compound & space group & system & functional & remark & result & experiment \\
\hline
Sn$_{2}$SSe(11$\bar{2}$0) slab & R$\bar{3}$m, no. 166 & 8.3 Å slab & DFT-HSE06 & - & calculated smallest direct gap 1.316 eV & - \\
BiCdO2I & Amm2 & - & an optimally tuned hybrid (PBE-based, with a spin-orbit correction) & - & calculated lowest direct band gap minus fundamental band gap from the optimally tuned hybrid 0.14 eV & - \\
BiCaLiSe$_{3}$ & Cm, no. 8 & - & r2SCAN+rVV10 & - & heat of formation -1.30 eV atom⁻¹ & - \\
TaTiN$_{2}$ & P$\bar{3}$m1, no. 164 & - & MACE-MPA-0 (machine-learned potential) & - & incompressibility 317 GPa & - \\
Ba$_{2}$Na$_{2}$O & Ibam, no. 72 & - & DFT-r2SCAN & - & heat of formation -1.14 eV atom⁻¹ & - \\
GaZn$_{3}$Cu$_{4}$ & Im$\bar{3}$m, no. 229 & - & DFT-r2SCAN & - & spectral width of the hyperbolic region 0.00 eV; CIELAB chroma C*$_{ab}$ 4; perceptual lightness L* 79; red–green coordinate a* -1; colour coordinate b* -4; minimum plasma frequency over polarization directions 8.84 eV & - \\
NiB$_{2}$O$_{4}$ & C2/c, no. 15 & - & DFT-PBE & - & maximum local magnetic moment 1.57 μ_B; saturation magnetization 0.00 T; energy of the lowest non-ferromagnetic order relative to the ferromagnetic state -22 meV per magnetic atom & - \\
YPaC2 & R-3m & - & DFT-r2SCAN & - & mean atomic volume 16.7 Å³ per atom & - \\
fluorite CdF$_{2}$ & - & at 2.5 GPa & WC & - & hole conductivity effective mass (directional harmonic mean) 2.748 m_e & - \\
3R-GaCuO$_{2}$ & - & at 20 GPa & DFT-PBEsol & without LO-TO splitting & highest Γ-point phonon frequency 795 1/cm & GaCuO2 (rhombohedral delafossite, R-3m) at ambient pressure: highest zone-centre phonon 729 cm⁻¹ (Raman spectroscopy) \\
OsTeSe & Pmn2$_{1}$, no. 31 & - & DFT-r2SCAN & - & mean atomic volume 20.9 Å³ per atom & - \\
Y$_{2}$GeN$_{2}$ & P4/nmm, no. 129 & - & r2SCAN+rVV10 & - & mean atomic volume 14.9 Å³ per atom & - \\
Co$_{8}$NbTaTi$_{2}$ & R3m, no. 160 & - & DFT-PBEsol & - & lattice parameter a 4.662 Å; lattice constant c 22.83 Å; ρ 9.749 g/cm³; mean NN distance 2.432 Å; shortest Co–neighbor distance in the first coordination shell 2.309 Å; longest Co–X distance (X = first-shell neighbor) 2.811 Å & - \\
GaTlS$_{2}$ & I4/mcm, no. 140 & - & DFT-HSE06 & - & total magnetic moment per atom 0.00 μB per atom & - \\
GaInN$_{2}$ & P$\bar{4}$m2, no. 115 & [001] axis strained by +2.4%, remaining dimensions unchanged & DFT-PBEsol & - & mean NN distance 2.030 Å; shortest Ga–neighbor distance in the first coordination shell 1.989 Å; longest Ga–X distance (X = first-shell neighbor) 1.989 Å & - \\
PtMg$_{6}$O$_{8}$ & Pmmm, no. 47 & - & DFT-r2SCAN & - & total magnetic moment per atom 0.00 μB per atom & - \\